[HSE] wurtzite BeO (P63mc), vacancy on the O sublattice adjacent to a vacancy on the Be sublattice (VO–VBe) (remark: another spin is within 0.1 eV): total magnetization for charge state q = +2 = 2 μ_B
[r²SCAN] Ti5SiB2 (I4/mcm): elastic tensor component C11 = 311 GPa, elastic tensor component C12 = 83.1 GPa, elastic tensor component C13 = 105 GPa, elastic tensor component C33 = 255 GPa, elastic tensor component C44 = 119 GPa, elastic tensor component C66 = 94.2 GPa
[GGA-PBEsol] MoP (P-6m2), +2.25% shear strain between [11-20] and [1-100]: lowest zone-center optical phonon frequency (negative if imaginary) = 409.8 1/cm, EPC constant λ = 0.270, conduction-electron mean free path at 300 K = 11.11 nm
[r²SCAN with HSE06 band edges] InNbO4 (P2/c), Mg on In's site, in the growth that favours it most: defect formation energy with EF halfway between the VBM and CBM = 0.24 eV
[r²SCAN+rVV10] Ca2In3Bi3 (Pmmm): average QTAIM atomic volume of Ca = 15.0 Å3, average QTAIM atomic volume of In = 29.0 Å3, average QTAIM atomic volume of Bi = 36.2 Å3
[r²SCAN] Ba3Mg2 (P-3m1): nearest-neighbour Ba–Mg distance = 3.61 Å
[r²SCAN] TiCu5 (F-43m): ΔHf = -0.02 eV atom⁻¹
[r²SCAN] KTl2SbF6 (P21/c): average QTAIM atomic volume of K = 19.3 Å3, average QTAIM atomic volume of Tl = 31.1 Å3, average QTAIM atomic volume of Sb = 15.3 Å3, average QTAIM atomic volume of F = 17.0 Å3
[r²SCAN] HfMnCo4 (F-43m): imaginary dielectric function ε2 (interband only) at 0.5 eV = 46, imaginary dielectric function ε2 (interband only) at 0.75 eV = 45, imaginary dielectric function ε2 (interband only) at 1 eV = 60, imaginary dielectric function ε2 (interband only) at 1.25 eV = 48, imaginary dielectric function ε2 (interband only) at 1.5 eV = 33, imaginary dielectric function ε2 (interband only) at 2 eV = 25
[r²SCAN+rVV10 shifted to the HSE06 gap] Sn3TeSeS (P21/m): static index of refraction (electronic only) = 3.90, ε_inf = 15.2, n(589 nm) = 5.16, long-wavelength Δn = 0.535, birefringence at 589 nm = 1.219, direct optical absorption onset E_onset at 1 μm⁻¹ = 1.19 eV
[r²SCAN] Sr2Rh4Bi3 (Cmce): Sr 4d partial density of states at the Fermi level per eV per Sr atom = 0.28, Rh 4d partial density of states at the Fermi level per eV per Rh atom = 0.79, Bi 6s partial density of states at the Fermi level per eV per Bi atom = 0.067, Bi 6p partial density of states at the Fermi level per eV per Bi atom = 0.48
[r²SCAN] anatase TiO2 (I41/amd): highest lattice vibrational frequency = 865 1/cm, highest long-wavelength LO phonon frequency ωLO = 860 1/cm, mean phonon frequency = 388 1/cm, Debye temperature ΘD based on the mean phonon frequency ⟨ω⟩ = 745 K, largest phonon band gap = 0 1/cm, phonon zero-point energy EZP = 72.2 meV atom⁻¹; vs experiment: TiO2 (P42/mnm): Debye temperature 781 K (from elastic constants, from Voigt-Reuss-Hill speeds of measured elastic constants)
[GGA-PBEsol] Hf2ZrVMn2Si4 (Cm), +1.6% uniaxial strain along [010] (remark: doubtful: the average over energy may be far from the value at the Fermi level itself, and can even change the other way): DOS within ~0.2 eV of EF = 0.730 states/eV per atom
[WC] La4O3 (I4/mmm): ΔHf = -2.57 eV atom⁻¹
[r²SCAN] ScMg2SnC (P4/mmm): shear modulus of elasticity = 58.0 GPa, E-modulus = 142 GPa, Poisson's coefficient ν = 0.22, crystal density = 4.19 g cm⁻³, modulus of hydrostatic compression = 84.6 GPa, Ranganathan–Ostoja-Starzewski anisotropy index = 0.04
[r²SCAN] interface between Ca and Ge (100): interfacial energy γ = -2.13 J m-2
[r²SCAN] Nb2NiRuSn2 (I-42d): Pugh's ratio B/G = 2.21, P-wave velocity VP = 5.51 km/s, transverse sound velocity = 2.92 km/s, Debye sound velocity vD = 3.27 km/s, ΘD = 366 K, minimum lattice thermal conductivity κ_min = 0.90 W m⁻¹ K⁻¹
[r²SCAN with HSE06 band edges] AlN (F-43m), Si-for-N substitution (SiN) (remark: further charges may be stable): zero-phonon line (ZPL) for hole capture at q = -1 = 3.25 eV
[r²SCAN] Mg2GaTaN4 (Pmn21): shear modulus of elasticity = 68.7 GPa, E-modulus = 179 GPa, Poisson's coefficient ν = 0.30, crystal density = 5.84 g cm⁻³, modulus of hydrostatic compression = 148 GPa, Ranganathan–Ostoja-Starzewski anisotropy index = 0.12
[r²SCAN] Hf2ZrPd2 (P4/mbm): Hf 5d partial density of states at the Fermi level per eV per Hf atom = 0.73, Zr 4d partial density of states at the Fermi level per eV per Zr atom = 1.20, Pd 4d partial density of states at the Fermi level per eV per Pd atom = 0.15
[r²SCAN] Y3Cu4Si2 (C2/m): N(EF) = 0.38 per eV per atom
[r²SCAN+rVV10] ZnSnAs2 (P-4m2): phonon free energy at 50 K = 29 meV atom⁻¹, phonon free energy at 100 K = 24 meV atom⁻¹, phonon free energy at 298 K = -31 meV atom⁻¹, phonon free energy at 600 K = -173 meV atom⁻¹, phonon free energy at 1000 K = -422 meV atom⁻¹
[GGA-PBEsol] Cs2Pd2PtSe4 (Fmmm) (remark: doubtful): orientationally averaged electronic relative permittivity εr,∞ = 7.261, orientationally averaged refractive index in the long-wavelength limit = 2.695
[r²SCAN] Sc3Ru2Ge (P4/mmm): λ_dip (reflectance) = 390 nm, R at the reflectance dip = 45 %
[r²SCAN] Ba3Sb2O (Pbam): magnetization M = 0.00 μB/atom
[r²SCAN+rVV10] PbGeTe2 (R-3m): occupation n_6s per Pb atom = 1.9, Pb 6s-band center vs. VBM (occupied states) = -7.90 eV, occupation n_6p per Pb atom = 1.9, occupation n_4s per Ge atom = 1.9, Ge 4s-band center vs. VBM (occupied states) = -7.23 eV, occupation n_4p per Ge atom = 2.1
[r²SCAN+U] GaCr(BO3)2 (R-3): mean onsite force constant of the gallium atoms = 257 N/m, mean onsite force constant of the chromium atoms = 368 N/m, mean onsite force constant of the boron atoms = 623 N/m, mean onsite force constant of the oxygen atoms = 369 N/m
[rVV10] AuPS2 (Pm): calculated energy band gap = 0.44 eV
[r²SCAN] CaSnWO6 (P-31c): electron effective mass for density of states calculations = 1.8 m_0, conduction band effective density of states Nc at 300 K = 6.3e+19 cm⁻³, energy separation to the next conduction band = 0.00 eV, mh* = 4.8 m_0, mdh* = 10 m_0, effective density of states at the valence band edge at 300 K = 7.9e+20 cm⁻³
[HSE06 + SOC] CsNa2BO3 (Pmmn), n-type conduction: Seebeck coefficient α for a doping density of 1e+18/cm³ at 600 K = -475 μV K⁻¹, Seebeck coefficient α for a doping density of 1e+19/cm³ at 600 K = -280 μV K⁻¹, Seebeck coefficient α for a doping density of 1e+20/cm³ at 600 K = -111 μV K⁻¹
[HSE] Rb2Cu2ThTe4 (C2/m): calculated minimum vertical gap between the valence and conduction bands = 1.00 eV, calculated fundamental gap including spin–orbit effects = 0.89 eV, calculated lowest direct energy gap with spin–orbit effects = 0.89 eV
[r²SCAN] T′-La2CuO4 (I4/mmm): mean CLTE (100 K) = 5.7 ppm/°C, mean CLTE (200 K) = 9.8 ppm/°C, mean CLTE (300 K) = 11.3 ppm/°C, mean CLTE (400 K) = 12.0 ppm/°C, mean CLTE (500 K) = 12.3 ppm/°C, mean CLTE (700 K) = 12.6 ppm/°C; vs experiment: La2CuO4 (Cmce): linear thermal expansion coefficient 13.8 10⁻⁶/K (293 to 1273 K, mean value)